Within a learned potential, quasi-harmonic to first order, on a structure that the potential relaxed and DFT didn't, Pd16S7 (I-43m) is found to have a MLIP-predicted CLTE at T = 300 K, averaged over the three axes of 10.2 10⁻⁶/K, a mean linear thermal expansion coefficient from 300 to 1000 K predicted by a machine-learning potential of 10.8 10⁻⁶/K, an average Grüneisen parameter at 300 K from a machine-learning potential of 1.93, a MLIP-predicted isochoric thermal pressure coefficient at 300 K of 4.79 MPa/K, an a-axis CTE at 300 K (MLIP) of 10.2 10⁻⁶/K and a linear thermal expansivity parallel to b at T = 300 K (machine-learned force field) of 10.2 10⁻⁶/K.
Ti₅Si₃C (P6₃/mcm) was studied in a learned potential, quasi-harmonic to first order, on a structure that the potential relaxed and DFT didn't, where its MLIP-predicted CLTE at T = 300 K, averaged over the three axes equals 8.9 10⁻⁶/K, its average Grüneisen parameter at 300 K from a machine-learning potential equals 1.67, its MLIP-predicted isochoric thermal pressure coefficient at 300 K equals 4.19 MPa/K, its a-axis CTE at 300 K (MLIP) equals 4.0 10⁻⁶/K, its linear thermal expansivity parallel to b at T = 300 K (machine-learned force field) equals 4.0 10⁻⁶/K and its thermal expansion coefficient along the c axis at 300 K from a machine-learned potential equals 18.6 10⁻⁶/K.
Pr₂MgAu₅Cd₂ (R3̄m) was studied in a learned potential, quasi-harmonic to first order, on a structure that the potential relaxed and DFT didn't, where its MLIP-predicted CLTE at T = 300 K, averaged over the three axes equals 15.7 10⁻⁶/K, its mean linear thermal expansion coefficient from 300 to 1000 K predicted by a machine-learning potential equals 15.9 10⁻⁶/K, its average Grüneisen parameter at 300 K from a machine-learning potential equals 2.30, its MLIP-predicted isochoric thermal pressure coefficient at 300 K equals 4.37 MPa/K, its a-axis CTE at 300 K (MLIP) equals 17.1 10⁻⁶/K and its linear thermal expansivity parallel to b at T = 300 K (machine-learned force field) equals 17.1 10⁻⁶/K.
zircon-type samarium orthovanadate was studied in a learned potential, quasi-harmonic to first order, on a structure that the potential relaxed and DFT didn't, where its MLIP-predicted CLTE at T = 300 K, averaged over the three axes equals 3.0 10⁻⁶/K, its mean linear thermal expansion coefficient from 300 to 1000 K predicted by a machine-learning potential equals 4.0 10⁻⁶/K, its average Grüneisen parameter at 300 K from a machine-learning potential equals 0.52, its MLIP-predicted isochoric thermal pressure coefficient at 300 K equals 1.17 MPa/K, its a-axis CTE at 300 K (MLIP) equals 1.0 10⁻⁶/K and its linear thermal expansivity parallel to b at T = 300 K (machine-learned force field) equals 1.0 10⁻⁶/K. As measured, SmVO4 (I41/amd) has a linear thermal expansion coefficient of 5.77 10⁻⁶/K (303 to 1173 K, high-temperature powder XRD) and a linear thermal expansion coefficient of 3.52 10⁻⁶/K (powder, in the basal plane, 303 to 1173 K, high-temperature X-ray diffraction).
TiNb₂Ge₂ (P4/mbm) was studied in a learned potential, quasi-harmonic to first order, on a structure that the potential relaxed and DFT didn't, where its MLIP-predicted CLTE at T = 300 K, averaged over the three axes equals 7.3 10⁻⁶/K, its mean linear thermal expansion coefficient from 300 to 1000 K predicted by a machine-learning potential equals 7.8 10⁻⁶/K, its average Grüneisen parameter at 300 K from a machine-learning potential equals 1.63, its MLIP-predicted isochoric thermal pressure coefficient at 300 K equals 3.78 MPa/K, its a-axis CTE at 300 K (MLIP) equals 7.5 10⁻⁶/K and its linear thermal expansivity parallel to b at T = 300 K (machine-learned force field) equals 7.5 10⁻⁶/K.
scandium monoarsenide (Fm3̄m) was studied in PET-OMAD, quasi-harmonic to first order (on a structure that the potential relaxed and DFT didn't), where its MLIP-predicted CLTE at T = 300 K, averaged over the three axes equals 12.2 10⁻⁶/K, its mean linear thermal expansion coefficient from 300 to 1000 K predicted by a machine-learning potential equals 12.9 10⁻⁶/K, its average Grüneisen parameter at 300 K from a machine-learning potential equals 1.59, its a-axis CTE at 300 K (MLIP) equals 12.2 10⁻⁶/K, its linear thermal expansivity parallel to b at T = 300 K (machine-learned force field) equals 12.2 10⁻⁶/K and its thermal expansion coefficient along the c axis at 300 K from a machine-learned potential equals 12.2 10⁻⁶/K.
Within PET-MAD, quasi-harmonic to first order (on a structure that the potential relaxed and DFT didn't), Zr2PN (P63/mmc) is found to have a MLIP-predicted CLTE at T = 300 K, averaged over the three axes of 8.7 10⁻⁶/K, a mean linear thermal expansion coefficient from 300 to 1000 K predicted by a machine-learning potential of 9.7 10⁻⁶/K, an average Grüneisen parameter at 300 K from a machine-learning potential of 1.73, an a-axis CTE at 300 K (MLIP) of 9.4 10⁻⁶/K, a linear thermal expansivity parallel to b at T = 300 K (machine-learned force field) of 9.4 10⁻⁶/K and a thermal expansion coefficient along the c axis at 300 K from a machine-learned potential of 7.3 10⁻⁶/K.
RbK₃Pd₂C₄ (P3m1) was studied in a learned potential, quasi-harmonic to first order, on a structure that the potential relaxed and DFT didn't, where its MLIP-predicted CLTE at T = 300 K, averaged over the three axes equals 19.8 10⁻⁶/K, its average Grüneisen parameter at 300 K from a machine-learning potential equals 1.16, its MLIP-predicted isochoric thermal pressure coefficient at 300 K equals 1.68 MPa/K, its a-axis CTE at 300 K (MLIP) equals 32.5 10⁻⁶/K, its linear thermal expansivity parallel to b at T = 300 K (machine-learned force field) equals 32.5 10⁻⁶/K and its thermal expansion coefficient along the c axis at 300 K from a machine-learned potential equals -5.5 10⁻⁶/K.